Simulation summary

VAs in P63/mmc was studied in r²SCAN+rVV10, where its largest atomic moment equals 1.53 μB, its magnetisation equals 0.00 T, its size of the spin polarisation at Fermi level equals 0.00 % and its lead of parallel spins over the best other order equals -94 meV per magnetic atom.

Within HSE, LiCa2Mn2P3 in Cmcm is found to have a largest atomic moment of 4.09 μB, a magnetisation of 0.00 T and a lead of parallel spins over the best other order of -241 meV per magnetic atom.

Within r²SCAN, tetragonal Fe2 Ni1 in I4/mmm is found to have a largest atomic moment of 2.91 μB, a magnetisation of 2.13 T, a size of the spin polarisation at Fermi level of 60 % and a lead of parallel spins over the best other order of 76 meV per magnetic atom.

Within r²SCAN, tetragonal triiron phosphide in I-4 is found to have a largest atomic moment of 2.66 μB, a magnetisation of 1.79 T, a size of the spin polarisation at Fermi level of 36 % and a lead of parallel spins over the best other order of 49 meV per magnetic atom. As measured, it has an ordered moment of 1.83 μB (for Fe, neutron diffraction) and a saturation magnetisation of 1.19 T (tetragonal, 293 K).

GeV3OS4 in P-1 was studied in r²SCAN+rVV10, where its largest atomic moment equals 1.82 μB and its lead of parallel spins over the best other order equals -66 meV per magnetic atom.

Within r²SCAN, orthorhombic Ge2 Ni1 Ti2 in Pmn21 (remark: the magnetic order is undecided) is found to have a largest atomic moment of 0.28 μB, a magnetisation of 0.01 T, a size of the spin polarisation at Fermi level of 9 % and a lead of parallel spins over the best other order of 0.0 meV per magnetic atom.

tetragonal Ga1 Mn2 Sb1 in P4/nmm was studied in r²SCAN, where its largest atomic moment equals 3.90 μB, its magnetisation equals 0.00 T, its size of the spin polarisation at Fermi level equals 0.00 % and its lead of parallel spins over the best other order equals -49 meV per magnetic atom.

Within r²SCAN, monoclinic Hf1 K5 N1 O3 in P21/c is found to have a largest atomic moment of 0.18 μB, a magnetisation of 0.00 T, a size of the spin polarisation at Fermi level of 0.00 % and a lead of parallel spins over the best other order of -8 meV per magnetic atom.

Within r²SCAN, monoclinic Co2 In4 Pb1 Zr4 in P2/m is found to have a largest atomic moment of 1.23 μB, a magnetisation of 0.00 T, a size of the spin polarisation at Fermi level of 0.00 % and a lead of parallel spins over the best other order of -51 meV per magnetic atom.

tetragonal Al1 Cr1 Fe1 in P4/nmm was studied in r²SCAN, where its largest atomic moment equals 2.58 μB, its magnetisation equals 0.00 T, its size of the spin polarisation at Fermi level equals 0.00 % and its lead of parallel spins over the best other order equals -139 meV per magnetic atom.

hexagonal Lu1 N1 Sc2 in P63/mmc was studied in r²SCAN, where its largest atomic moment equals 0.30 μB, its magnetisation equals 0.00 T, its size of the spin polarisation at Fermi level equals 0.00 % and its lead of parallel spins over the best other order equals -7 meV per magnetic atom.

Within r²SCAN, La3CdRh4O14 in C2 (remark: the magnetic order is undecided) is found to have a largest atomic moment of 0.60 μB, a magnetisation of 0.00 T, a size of the spin polarisation at Fermi level of 0.00 % and a lead of parallel spins over the best other order of -4 meV per magnetic atom.

tetragonal dimanganese arsenide in P4/nmm was studied in r²SCAN (remark: the magnetic order is undecided), where its largest atomic moment equals 3.99 μB, its magnetisation equals 0.00 T, its size of the spin polarisation at Fermi level equals 0.00 % and its lead of parallel spins over the best other order equals -121 meV per magnetic atom. Experiment gives Mn2As (P4/nmm) an ordered moment of 3.5 μB (for Mn, neutron powder diffraction).

tetragonal Al8 Er1 Fe4 in I4/mmm was studied in r²SCAN (remark: 4f moments left out), where its largest atomic moment equals 1.98 μB, its magnetisation equals 0.43 T, its size of the spin polarisation at Fermi level equals 45 % and its lead of parallel spins over the best other order equals 4 meV per magnetic atom.

Within r²SCAN+U, monoclinic Fe3 Li2 O5 in C2/m is found to have a largest atomic moment of 3.89 μB, a magnetisation of 0.00 T and a lead of parallel spins over the best other order of -103 meV per magnetic atom.

filled skutterudite NaFe4Sb12 was studied in r²SCAN, where its largest atomic moment equals 1.64 μB, its magnetisation equals 0.00 T, its size of the spin polarisation at Fermi level equals 0.00 % and its lead of parallel spins over the best other order equals -48 meV per magnetic atom. In experiments on it, the ordered moment is 0.25 μB (for Fe).